With r²SCAN with HSE06 band edges, we obtain for Fe_Zn in chalcopyrite zinc germanium phosphide [I-42d] a photoluminescence linewidth at 300 K for recombination of a valence-band hole with the defect in charge state -1 of 0.22 eV. With r²SCAN+U+rVV10 shifted to the HSE06 gap, we obtain for KCaFeCl5 [C2/c] a static refractive index n(0) of 1.65, a high-frequency relative permittivity of 2.72, a refractive index at 589 nm of 1.67, a long-wavelength refractive-index anisotropy of 0.015, a double refraction for 589 nm light of 0.015 and a reciprocal dispersive power of 39. With r²SCAN+rVV10, we obtain for the (101) facet of VMoO5 (vanadyl molybdate) [P4/n] (terminated by half a plane of O, with O, half a plane of O and Mo beneath) a surface energy γ of 0.65 J/m2. Calculations on Ba2AgZn4Si3 [P-4m2] with r2SCAN meta-GGA (remark: metallic, and in good metals electrons carry most of the heat) yield a ratio of bulk to shear moduli (K/G) of 2.16, a P-wave velocity V_P of 4.23 km/s, a S-wave velocity V_S of 2.26 km/s, a mean sound speed of 2.53 km/s, a Debye temperature T_D of 273 K and a lower limit of lattice thermal conductivity of 0.64 W m-1 K-1. With r2SCAN meta-GGA, we obtain for Ti2C (dititanium carbide) [P-3m1] a modulus of elasticity in shear of 53.9 GPa, an E-modulus of 144 GPa, a Poisson ratio of 0.33, a mass density of 4.49 g/cc, a bulk modulus −V(∂P/∂V) of 142 GPa and an A^U of 25. With r²SCAN+rVV10 shifted to the HSE06 gap, we obtain for Ba2MnAs2 [Ibam] a static refractive index n(0) of 3.01, a high-frequency relative permittivity of 9.05, a refractive index at 589 nm of 3.56, a long-wavelength refractive-index anisotropy of 0.240, a double refraction for 589 nm light of 0.731 and a photon energy hν at the 1 per micron onset of direct absorption of 1.42 eV. Calculations on Tl4CdI6 [P4/mnc] with HSE06 hybrid DFT yield a heat of formation of -0.74 eV/atom. Calculations on Zn5AuAg6 [Immm] with r2SCAN meta-GGA yield a second-order elastic constant C44 of 60.9 GPa, a second-order elastic constant C55 of 25.7 GPa and a second-order elastic constant C66 of 56.6 GPa. Calculations on Li on Y's site in cubic Y2O3 [Ia-3] (site 8a at 0 0 0) with HSE06 hybrid DFT yield a (+3/+2) level relative to the valence band maximum of 0.26 eV, a (+3/+2) level's depth below the conduction band minimum of 5.39 eV, a (+2/+1) level relative to the valence band maximum of 1.16 eV and a (+2/+1) level's depth below the conduction band minimum of 4.49 eV. With r²SCAN+rVV10 with HSE06 band edges, we obtain for the F-43m InSb(110)/R-3m KLuS2(0001) heterojunction a valence-band offset (InSb minus KLuS2) of -0.37 eV and a conduction-band offset (InSb minus KLuS2) of -3.56 eV. Calculations on Tc4CeP2 [Cmmm] (pH: 7) with a Pourbaix diagram (r²SCAN, with tabulated energies of ions and oxides) yield a thermodynamic driving force for aqueous decomposition at pH 7 and a potential of 1.23 V of 6.74 eV/atom, a mole fraction of constituent elements other than O and H leached or evolved as gas at 1.23 V, pH 7 of 86 % and a volume ratio of oxygen-containing solid products to the parent phase at pH 7 and 1.23 V of 0.4. With r²SCAN+rVV10 and r²SCAN, we obtain for SnGeSe4 [P-42c] a maximum longitudinal piezoelectric stress coefficient of 0.06 C m⁻², a highest longitudinal piezoelectric charge constant d of 3.0 pC/N, a maximum shear piezoelectric response d_shear of 13.2 pC/N, a magnitude of the hydrostatic piezoelectric coefficient d_h of 0.0 pC/N, a longitudinal piezoelectric g constant maximised over direction of 31.7 mV m/N and a maximum k_t² of 0.1 %. Calculations on LiCsTe2 [I-42d] with r²SCAN+rVV10 yield a real dielectric function ε_1(633 nm) of 2.4 and a dielectric loss factor ε″ at 633 nm wavelength of 0.72. Calculations on Sr0.5Ca0.5HfO3/PbTiO3, coherently strained to (001)-oriented PrScO3 with a dielectric-dependent hybrid+SOC (remark: this method failed a lab check: barrier for electrons) yield a conduction-band offset (PbTiO3 minus Sr0.5Ca0.5HfO3) of -2.619 eV. Calculations on SnLaF7 [P2_1/c] with r2SCAN meta-GGA yield an atomic volume of 16.4 Å³/atom. With PET-OMat-S (machine-learned potential), we obtain for Al2GaFe5 [P4_2/mmc] a VRH shear modulus G of 59.48 GPa, a polycrystalline Young's modulus (Hill) of 146.1 GPa, a highest Gamma-point phonon wavenumber of the calculated cell of 381.7 cm⁻¹, an E − E(I4/mmm ordering) of 1.503 meV per atom and a VRH Poisson's ratio of 0.228. Calculations on ScInTeO6 [P-31c] with r2SCAN meta-GGA yield a mean net atomic charge of Sc from Bader analysis of 2.12 e, a mean net atomic charge of In from Bader analysis of 2.07 e, a mean net atomic charge of Te from Bader analysis of 3.44 e and a mean net atomic charge of O from Bader analysis of -1.27 e. Calculations on Be26CeLa [F432] with r2SCAN meta-GGA yield a Ce 4f PDOS per atom integrated over occupied states of 1.0 and an occupied Ce 4f band center relative to the Fermi level of -0.37 eV. With rev-vdW-DF2, we obtain for Pt4Hf2Se8TeS3 [P1] (remark: doubtful: the cell and its end members may not have kept one structure) an alloy formation enthalpy from the Cm parent compounds HfPt2Se4Te2 and HfPt2Se4S2 of 33.50 meV per atom. With r²SCAN with HSE06 band edges, we obtain for Si(110) covered by Ca5Ag3 (remark: this method failed its lab check) a φ_Bn of 0.61 eV and a φ_Bp of 0.51 eV. Calculations on Cu2GaAlS4 [I-42m] (at 600 K) with r2SCAN meta-GGA yield a cutoff frequency for 50% of the phonon heat transport of 38 cm⁻¹ and a cutoff frequency for 90% of the phonon heat transport of 88 cm⁻¹. With DFT (PBEsol), we obtain for ZnPdLa2As2O2 [P-4m2] (-0.8% uniaxial strain along [100]) a minimum optical phonon frequency ω_min at the Γ point (imaginary modes negative) of 63.28 cm⁻¹. Calculations on BeLuTlF6 [P2_1/m] with r2SCAN meta-GGA yield a Lu 4f PDOS per atom integrated over occupied states of 14, an occupied Lu 4f band center relative to the valence band maximum of -1.18 eV, a F 2p PDOS per atom integrated over occupied states of 5.6 and an occupied F 2p band center relative to the valence band maximum of -2.91 eV. Calculations on BiGa2SbO8 [Cmmm] with r²SCAN shifted to the HSE06 gap yield an index of refraction for a-polarized light (589 nm) of 2.37, a real part of the refractive index for E ∥ b at 589 nm of 2.20 and an index of refraction for c-polarized light (589 nm) of 2.21.